| Formula | Symmetry | Case | experiment | Functional | Remark | Computed band gap [eV] |
|---|---|---|---|---|---|---|
| Ag2ZnSiO4 | Pc, #7 | - | - | HSE | - | 2.2 |
| intermetallic Ti2WAl2 | C2/m, #12 | at 5 GPa | - | LDA | - | 0.0 |
| intermetallic PdNi2Al3(110) surface | P4/mmm, #123 | 8.2 Å thick | - | HISS | - | 0.0 |
| LaYGeSe | R3m, #160 | - | - | HSE | - | 0.0 |
| intermetallic LaPt4Ag | F-43m, #216 | - | - | optB88-vdW | - | 0.0 |
| Pb4Sn3S6Se | Cm, #8 | +2% uniaxial strain parallel to [010] | - | SG4 | doubtful: the k-points may have missed a band edge, or a crossing of bands | 0.2 |
| La4IrTe3 (lanthanum iridium telluride) | P2/c, #13 | - | - | HSE | - | 0.0 |
| Ba3Pu2O7 (barium plutonium oxide) | I4/mmm, #139 | - | - | HSE | - | 3.5 |
| PdAuO2 | R-3m | on the lattice of PdGaO2 | - | HSE12 | - | 0.0 |
| SrErAuTe3 | Cmcm | - | - | r²SCAN+rVV10 | 4f levels left out | 0.9 |
| Na3BN2 | P21/c, #14 | - | - | HSE | - | 2.9 |
| Rb3CeBi2Te6 (rubidium cerium bismuth telluride) | C2/m, #12 | - | - | HSE | - | 2.4 |
| MoTiSiC3 | P3m1, #156 | - | - | HSE | - | 0.0 |
| NbSe2IBr | P-1, #2 | - | - | HSE | - | 1.8 |
| MgCd2S3 (magnesium cadmium sulfide) | Immm, #71 | (010) surface, 10.7 Å thick | - | HSE | - | 1.8 |
| ordered Sn0.25Ge0.375Si0.375 | Amm2, #38 | - | - | r²SCAN | doubtful: the gap is so narrow that the bands may be crossed or inverted | 0.1 |
| Fe2BiSbO8 | Immm, #71 | - | - | r²SCAN | not the ground state | 0.0 |
| PtCo2CuRuAl5 | Cm | +3% uniaxial strain along [010] | - | LDA | - | 0.0 |
| monoclinic zirconium(IV) oxide | - | - | band gap 5.5 eV | HSE | - | 5.3 |
| norsethite barium magnesium carbonate | R-3c, #167 | - | - | r²SCAN | - | 5.0 |
| Mg2ScO2(BO3) | Pbam, #55 | - | - | HSE | - | 6.6 |
| BiVO4 | Pbcn | - | - | DD-r²SCANH with spin-orbit coupling | - | 3.9 |
| intermetallic SrPt2Bi2 | P4/nmm, #129 | - | band gap 0 eV (CaBe2Ge2 type, a metal, no gap) | HSE | - | 0.0 |
| Sr3Te4O11 | P-1, #2 | - | - | r²SCAN | - | 3.6 |